Calculated properties

With WC, we obtain for cubic Mg2Sc6O (magnesium scandium oxide) in #225 a DOS within ~0.2 eV of E_F of 1.095 states/eV per atom.

With r2SCAN+rVV10, we obtain for rhombohedral Ta2CSe2 in #166 a theoretical E_g^SOC of 0.00 eV.

With r²SCAN, we obtain for Cu2Ni in Cmcm (on the lattice of Cu2Al) a DOS within ~0.2 eV of E_F of 0.535 states/eV per atom, a directionally averaged bare plasma frequency of 4.747 eV and a bulk resistivity × MFP, directional mean of 11.37 10⁻¹⁶ Ω m².

With r2SCAN+rVV10, we obtain for orthorhombic Rb5OBrCl2 in #71 a volume of 34.4 Å³/atom.

Calculations on cubic MgGa2S4 (magnesium gallium sulfide) in #227 with evGW0 from r2SCAN yield a minimum vertical QP gap in eigenvalue-only self-consistent GW with fixed W (evGW0) of 2.85 eV.

Calculations on the (0001) surface plane of rhombohedral SrPoO3 in #148 with r²SCAN yield a surface IP of 3.35 eV.

Calculations on orthorhombic NbLaSrBaO6 in #16 with r2SCAN shifted to the HSE06 gap yield a zero-frequency electronic refractive index of 2.04, an electronic part of the relative permittivity (ε_el) of 4.14, a RI at 589 nm of 2.08, a Δn(λ → ∞) of 0.006, a Δn(589 nm) of 0.006 and an Abbe number V_d of 30.

With r2SCAN + spin-orbit coupling, we obtain for holes in wurtzite CdO in P63mc (remark: The undoped crystal's own electrons and holes change the coefficient by 10 μV/K or more up to 10¹⁹ per cm³ at 300 K, up to 10²⁰ at 600 K and up to 10²⁰ at 900 K, and the second set's often at heavier doping and lower temperature too. Those values, of which some even have their sign reversed, hang on the gap, and on giving electrons and holes the same relaxation time. r2SCAN usually makes a gap too narrow. HSE06 gives these bands a gap of 1.10 eV) a thermopower at 600 K for a doping level of 1e+18 cm⁻³ of -127 μV K⁻¹, a thermopower at 600 K for a doping level of 1e+19 cm⁻³ of 7 μV K⁻¹, a thermopower at 600 K for a doping level of 1e+20 cm⁻³ of 301 μV K⁻¹ and a thermopower at 600 K for a doping level of 1e+21 cm⁻³ of 150 μV K⁻¹.

Calculations on Fm-3m TiN(100) on P3121 Te(10-10) with r2SCAN+rVV10 with HSE06 band edges (remark: this method failed a lab check: a barrier's change between two metals on one substrate) yield a φ_Bn of 0.234 eV and a φ_Bp of 0.178 eV.

With r2SCAN with hybrid band edges, we obtain for amorphous Al0.7P0.3O1.31N0.33 on GaN (remark: a learned potential made the glass) a valence-band offset (GaN minus Al0.7P0.3O1.31N0.33) of 0.644 eV.

Calculations on the MoTe2/HfSe2 vdW heterojunction with HSE06 with r2SCAN's spin-orbit shift yield a theoretical band gap E_g of HfSe2 of 1.13 eV and a theoretical band gap E_g of MoTe2 of 1.37 eV.

Calculations on tetragonal LiOH(001) covered by cubic Si(100) with r2SCAN+rVV10 yield a work of separation (WoS) of 0.202 J/m^2, a shortest nearest-neighbor distance across the interface of 2.48 Å and an interface dipole of 0.939 eV.

With r²SCAN, we obtain for orthorhombic CuMg3O4 (copper magnesium oxide) in #65 a theoretical VBM–CBM gap of 0.42 eV.

Calculations on an Al-on-Ge antisite in tetragonal AlCuGeS4 in #82 (under the most favorable growth conditions for the defect) with r2SCAN with HSE06 band edges (remark: further charges may be stable) yield a formation energy E_f of the defect with charge 0 for a Fermi level at the top of the valence band of 0.80 eV and a formation energy E_f of the defect with charge -1 for a Fermi level at the top of the valence band of 1.44 eV.

With r2SCAN+rVV10, we obtain for Cmc21 HfGeTe4(010) on F-43m SiGe(110) a work of separation (WoS) of 0.709 J/m^2, a shortest nearest-neighbor distance across the interface of 2.67 Å and an interface dipole of -0.630 eV.

Calculations on the (001) surface plane of triclinic C12H36AgBiI12N4 in #2 (terminated by I over I and H, from the bulk band edges) with r2SCAN+rVV10 yield a conduction band minimum below the vacuum level of 3.39 eV.

With DD-RSH-CAM, we obtain for an As-on-Te antisite in rhombohedral InZnAsTe in #160 an ε(0/−) − E_v of 0.04 eV and an E_c − ε(0/−) of 1.18 eV.

Experiment gives In2Se3 (beta' (monoclinic, layered), C2/m) a bulk modulus of 41.7 GPa (powder, synchrotron XRD in diamond anvil cell). Calculations on monoclinic In2Se3 (indium selenide) in #9 with r2SCAN+rVV10 yield a first-order pressure coefficient of the electronic gap of -15.1 meV/GPa, a theoretical V(dE_g/dV) of 0.42 eV, a theoretical V(∂E_g^dir/∂V) of 0.42 eV and a K of 28.0 GPa.

Calculations on tetragonal Pb4ZrTi3O12 (lead zirconium titanium oxide) in #107 (for T = 300 K) with r²SCAN yield a κ_L along a of 2.4 W m-1 K-1, a lattice thermal conductivity along the b axis of 2.4 W m-1 K-1 and a κ_L along c of 1.5 W m-1 K-1.

With HSE06 + spin-orbit coupling, we obtain for hole-type charge carriers in monoclinic C12H18BaN8O10 in #5 a largest ratio of power factor to scattering time at 300 K of 14 ×10¹⁰ W/(m K² s), a largest ratio of power factor to scattering time at 600 K of 18 ×10¹⁰ W/(m K² s) and a largest ratio of power factor to scattering time at 900 K of 20 ×10¹⁰ W/(m K² s).

Calculations on tetragonal Be2SeS in #122 with r²SCAN yield a powder SHG coefficient of 2.55 pm/V, a max. d_SHG (all polarizations parallel) of 3.49 pm/V and a Miller's ratio of 0.032 pm/V.

Calculations on cubic Mg-Pd-Al compound Mg3Pd2Al in #227 with r²SCAN yield an average QTAIM atomic volume of Mg of 7.6 Å³, an average QTAIM atomic volume of Pd of 35.6 Å³ and an average QTAIM atomic volume of Al of 9.6 Å³.

Calculations on tetragonal Rh-In-Ga compound Rh3InGa2 in #123 with r²SCAN yield an ε_1 at 633 nm of 1.9 and an optical dielectric constant (imaginary part, 633 nm) of 16.

Experiment gives Ga2O3 (β, C2/m) a smallest direct gap of 4.9 eV (ARPES). With HISS, we obtain for orthorhombic Ga2O3 (gallium oxide) in #62 (remark: doubtful: the cells may differ in a second way, such as a distortion that only some of them made, so their differences needn't come from the stated change) a theoretical lowest direct bandgap of 4.623 eV.

With r2SCAN + spin-orbit coupling, we obtain for free carriers (electrons) in orthorhombic Na2AuSb (sodium gold antimonide) in #63 (remark: The undoped crystal's own electrons and holes change the coefficient by 10 μV/K or more up to 10¹⁸ per cm³ at 600 K and up to 10¹⁹ at 900 K, and the second set's often at heavier doping and lower temperature too. Those values hang on the gap, and on giving electrons and holes the same relaxation time. r2SCAN usually makes a gap too narrow. HSE06 gives these bands a gap of 0.53 eV) a thermopower at 900 K for a doping level of 1e+18 cm⁻³ of -74 μV K⁻¹, a thermopower at 900 K for a doping level of 1e+19 cm⁻³ of -198 μV K⁻¹, a thermopower at 900 K for a doping level of 1e+20 cm⁻³ of -185 μV K⁻¹ and a thermopower at 900 K for a doping level of 1e+21 cm⁻³ of -71 μV K⁻¹.

When Mo2C (Pbcn) is measured, a = 4.737, b = 6.032, c = 5.202 Å (powder XRD, on the paper's own axes). Calculations on Mo2C in Pbcn with HSE06+D3 yield a lattice parameter a of 4.650 Å, a b-axis lattice constant of 5.940 Å and a c of 5.130 Å.

Calculations on Li substituting for Ca in trigonal TiCaTeO6 in #149 with r2SCAN with HSE06 band edges yield a PL FWHM (300 K, electron capture, initial charge 0) of 0.73 eV.

With r²SCAN, we obtain for orthorhombic Ca-Y-Zn compound CaY5Zn6 in #65 a C44 of 47.4 GPa, a C55 of 47.1 GPa and a C66 of 23.9 GPa.

Calculations on face-centered cubic Pd(100) covered by NaCl-type TbTe(100) with r2SCAN+rVV10 yield a work of separation (WoS) of 3.05 J/m^2, a shortest nearest-neighbor distance across the interface of 2.52 Å and a contact potential difference of -1.89 eV.

With BLYP, we obtain for monoclinic CaKBrI2 in #11 a theoretical lowest direct bandgap of 3.938 eV.

With r2SCAN+rVV10 shifted to the HSE06 gap, we obtain for monoclinic Tl2Hg2UI6 (thallium mercury uranium iodide) in #12 a n(589 nm) at 16° from the a axis of 2.39, a refractive index at 589 nm at 45° to the c axis of 2.72 and a b-axis refractive index at 589 nm of 2.79.

Calculations on Y4RuIn in F-43m with r²SCAN yield a CIELAB lightness of 78, an a* coordinate in CIELAB color space of -3, a color parameter b* of -2 and a C* (CIELAB color) of 3.